Simulation summary

Na2CaNpO4 (space group P2/m); r2SCAN shifted to the HSE06 gap; refractive index at long wavelengths 1.83; electronic permittivity 3.34; refractive index at 589 nm 1.87; birefringence at long wavelengths 0.134; birefringence at 589 nm 0.163; Abbe number 28
gamma-indium monoselenide, n-type conduction; HSE06+SOC; Seebeck coefficient at 900 K (doping 1e+18 per cm³) -379 μV/K; Seebeck coefficient at 900 K (doping 1e+19 per cm³) -194 μV/K; Seebeck coefficient at 900 K (doping 1e+20 per cm³) -90 μV/K
Mg6ZrO8 (space group Fm-3m), O vacancy defect (Vac_O), 24e position (0.24, 0, 0), grown under conditions most conducive to this defect; r2SCAN with HSE06 band edges (remark: The perfect crystal gains by a distortion that a defect or a carrier set off in another calculation, so it is probably unstable at 0 K, and these numbers are for the undistorted form); formation energy with Fermi level at valence band top (charge +2) -5.35 eV; formation energy with Fermi level at valence band top (charge +1) -2.46 eV; formation energy with Fermi level at valence band top (charge 0) 1.63 eV; formation energy with Fermi level at valence band top (charge -1) 7.41 eV; formation energy with Fermi level at valence band top (charge -2) 13.70 eV
Ag2Cd2P3S9 (space group R32); a hybrid's calculation of manganese's light (HSE06 ΔSCF on r2SCAN+U's structure, scaled to measurement); energy of Mn²⁺'s emission 1.45 eV
Ba5Ge2Te2 (space group Cmce); r2SCAN+rVV10; elastic constant (C11) 62.7 GPa; elastic constant (C12) 16.1 GPa; elastic constant (C13) 16.1 GPa; elastic constant (C22) 60.6 GPa; elastic constant (C23) 20.5 GPa; elastic constant (C33) 59.2 GPa
SrAs2 (space group P21/m); r2SCAN+rVV10 (remark: metallic, and in good metals electrons carry most of the heat); bulk over shear modulus 1.86; longitudinal sound speed 4.02 km/s; transverse sound speed 2.25 km/s; mean sound speed 2.50 km/s; Debye temperature 253 K; minimum lattice thermal conductivity 0.55 W/(m K)
Rh3GeB (space group P4/mbm); r²SCAN; mean Bader basin volume (Rh) 15.2 Å³; mean Bader basin volume (Ge) 13.6 Å³; mean Bader basin volume (B) 6.0 Å³
ZrFeCoGa (space group F-43m); SCAN; volume 13.4 Å³/atom
AlPaGeO6 (space group P-31c); r²SCAN; distance to the next valence band 0.22 eV
Y3CuSiS7 (space group P63), F-for-S substitution (F_S), 6c position, (x, y, z) = (0.11, 0.58, 0.74), growth chemical potentials minimizing the defect's E_form; r2SCAN with HSE06 band edges; formation energy with Fermi level at valence band top (charge +1) -0.37 eV; formation energy with Fermi level at valence band top (charge -1) 3.90 eV
Cs3Ba2NpSe6 (space group C2/m); r2SCAN+rVV10; nearest neighbours (Np–Se) 2.79 Å; nearest neighbours (Ba–Se) 3.26 Å; nearest neighbours (Cs–Se) 3.54 Å
FeCoTe4 (space group P2/m); rVV10; bulk modulus 45 GPa
cubic TiN(100)/tetragonal TlInSe2(211) junction; r2SCAN+rVV10 (remark: this method failed a lab check: work of separation); work of separation 0.659 J/m²
Pt(111)/fluorite-type ThO2(111); r2SCAN+rVV10 (remark: this method failed a lab check: a work of adhesion's change between two substrates); work of separation 1.35 J/m²; work of adhesion (at most twice the metal's surface energy) 1.35 J/m²; contact angle 111 degrees
TiVRu2 (space group Fm-3m); r²SCAN; states at the Fermi level per eV per atom of its element (Ti 3d) 0.43; states at the Fermi level per eV per atom of its element (V 3d) 1.51; states at the Fermi level per eV per atom of its element (Ru 4d) 0.38
KMn2FeO6 (space group C2/m), temperature: 300; Boltzmann equation in PET-OMat, on a structure that the potential relaxed and DFT didn't (remark: without scattering by spins); mean lattice thermal conductivity at 300 K by the Boltzmann equation in a learned potential 19.95 W/(m K); lattice thermal conductivity in its best direction at 300 K by the Boltzmann equation in a learned potential 30.80 W/(m K); lattice thermal conductivity in its worst direction at 300 K by the Boltzmann equation in a learned potential 1.70 W/(m K); ratio of the best direction's lattice thermal conductivity to the worst's at 300 K by the Boltzmann equation in a learned potential 18.15; mean lattice thermal conductivity with one isotope of each element at 300 K by the Boltzmann equation in a learned potential 20.08 W/(m K); lattice thermal conductivity along a at 300 K by the Boltzmann equation in a learned potential 30.79 W/(m K)